crystal	symmetry	method	volume [Å3/atom]	experimental value
triclinic C6H10INO2	P-1	r2SCAN+rVV10	9.8	volume 10.57 Å³/atom (293 K, diffraction)